{"formula": "C8H10N2O6", "sg": "P1", "case": "+2.4% uniaxial strain along [100], other dimensions held", "xc": "M11", "calculated VBM–CBM gap [eV]": 9.83}
{"formula": "Heusler NbRu2Al", "xc": "PBEsol", "V/N [Å3/atom]": 14.4, "experimental value": "volume = 14.43 Å³/atom (diffraction)"}